Simulation summary

Within DFT (PBE), rocksalt LiI is found to have a shear modulus (Hill average) of 12.41 GPa, a Young's modulus (Hill average) of 30.78 GPa, an elastic constant C11 of 33.14 GPa, an elastic constant C12 of 13.09 GPa and an elastic constant C44 of 14.31 GPa. In the lab, it shows a shear modulus of 10.89 GPa (rock salt, single crystal, 295 K, Hill average of single-crystal constants, ultrasonic pulse), a Young's modulus of 27.45 GPa (NaCl structure, polycrystal, 298 K, Voigt-Reuss-Hill average of single-crystal constants, from single-crystal elastic constants), a C11 of 29.07 GPa (NaCl structure, single crystal, 298 K, adiabatic, ultrasonic), a C12 of 14 GPa (300 K) and a C44 of 13.5 GPa (300 K). tetragonal Mn2NiP in P4/nmm (no spin) was studied in r²SCAN+rVV10, where its formation energy equals 0.04 eV per atom. Within r²SCAN+rVV10 with independent particles and HSE06's gap, monoclinic Li2ZnSiS4 in Pc (gap: HSE06, wavelength: 1030, thickness: 500) is found to have an electronic permittivity by independent particles of 4.47. Within HSE06 hybrid DFT, rhombohedral TlCrS2 in R-3m is found to have a calculated band gap of 0.23 eV. Within MS2, hexagonal TaVC2 in P-6m2 (+2% uniaxial strain along [0001]) is found to have a density of states within about 0.2 eV of the Fermi level of 0.493 states/eV per atom. Cs2KSbBr6 in Fm-3m was studied in r²SCAN+rVV10, where its density equals 3.80 g/cm³, its energy above competing phases equals 44 meV/atom and its cohesive energy equals 2.92 eV/atom. tetragonal ZnPt(CN)4 in P-42m was studied in r2SCAN meta-GGA (remark: without LO-TO splitting), where its highest zone-center phonon equals 2268 cm⁻¹. Within r2SCAN meta-GGA, tetragonal NpPt2Si2 in I4/mmm is found to have a calculated band gap of 0.00 eV.